Computed values

orthorhombic Ag2 S2 Sn1 Te2 Zn1 [Fmm2]; r²SCAN+rVV10 (remark: may be too low, without LO-TO splitting); highest lattice vibrational frequency: 304 cm⁻¹
orthorhombic Al4 C1 O4 [Cmc2<sub>1</sub>]; DFT-HSE06; atomic volume: 12 A^3/atom; vs measured: volume = 12.46 Å³/atom (diffraction)
cubic In1 Ni1 Sb1 [F-43m]; DFT (LDA); softest optical mode frequency at q = 0 (negative if unstable): 140.9 cm⁻¹
double perovskite Sr<sub>2</sub>YOsO<sub>6</sub>, at 600 K; DFT-r2SCAN; cutoff frequency for 50% of the phonon heat transport: 60 cm⁻¹; cutoff frequency for 90% of the phonon heat transport: 168 cm⁻¹
orthorhombic Au4 Ca3 Sr3 [Amm2], (001) surface, Sr<sub>2</sub>Au<sub>2</sub>-terminated, with Au beneath and, on the other side, Au-terminated, with Sr beneath; DFT-r2SCAN; average surface energy: 0.66 J m-2; average tensile surface stress (τ<sub>11</sub> + τ<sub>22</sub>)/2: 0.4 N/m
monoclinic Ba1 Fe1 Mn2 O9 Si2 [C2]; r²SCAN+U; mean Ba on-site force constant: 109 N/m; mean Mn on-site force constant: 184 N/m; mean Fe on-site force constant: 305 N/m; mean Si on-site force constant: 748 N/m; mean O on-site force constant: 273 N/m
rhombohedral Ba1 O8 S2 Sr1 [R-3], at 15 GPa; vdW-DF-cx; softest optical mode frequency at q = 0 (negative if unstable): -76.21 cm⁻¹
monoclinic Ca6 S1 Se5 [C2/m]; r²SCAN and r²SCAN+rVV10; highest polar LO phonon frequency: 288 cm⁻¹
orthorhombic As5 Ba4 Pd5 [Cmcm]; DFT-r2SCAN; ⟨q<sub>Bader</sub>⟩(Ba): 1.32 e; ⟨q<sub>Bader</sub>⟩(Pd): -0.42 e; ⟨q<sub>Bader</sub>⟩(As): -0.63 e
YNbAl4 [F-43m]; PBEsol+DMFT; highest long-lived on-site d-electron moment in the paramagnetic (PM) phase: 0.103 μB; highest instantaneous on-site magnetic moment of the d electrons: 1.759 μB
orthorhombic F1 Fe1 O1 [Pnma], at 300 K; r²SCAN+U; median group velocity v<sub>g</sub> of the heat carriers in the direction of maximum thermal conductivity: 2.7 km s⁻¹; median lifetime of heat-carrying phonons along the direction of highest thermal conductivity: 4.1 ps
NiSb(0001)/YSF(0001) interface; r²SCAN+rVV10 with HSE06 band edges (remark: this method failed a lab check: a barrier's change between two metals on one substrate); n-type barrier height: 0.79 eV; p-type barrier height: 2.74 eV
orthorhombic Ga1 Ti1 V2 [Cmcm]; DFT-r2SCAN; volume scaling exponent of the magnetic moment: 12.6
triclinic La2 O7 Si2 [P1], native O interstitial (O<sub>i</sub>); DD-RSH-CAM; (2+/+) CTL above the VBM: 1.93 eV; (2+/+) CTL below the CBM: 5.94 eV; (+/0) CTL above the VBM: 1.94 eV; (+/0) CTL below the CBM: 5.92 eV; (0/-) CTL above the VBM: 4.30 eV; (0/-) CTL below the CBM: 3.56 eV
wurtz-stannite Ag<sub>2</sub>CdGeS<sub>4</sub>, paired Ag-on-Cd and Cd-on-Ag antisites, charge: 0; DFT-r2SCAN; close anti-site pair energy: 0.20 eV
MgSn2VO6 [R-3]; r²SCAN+U; bulk modulus B: 167 GPa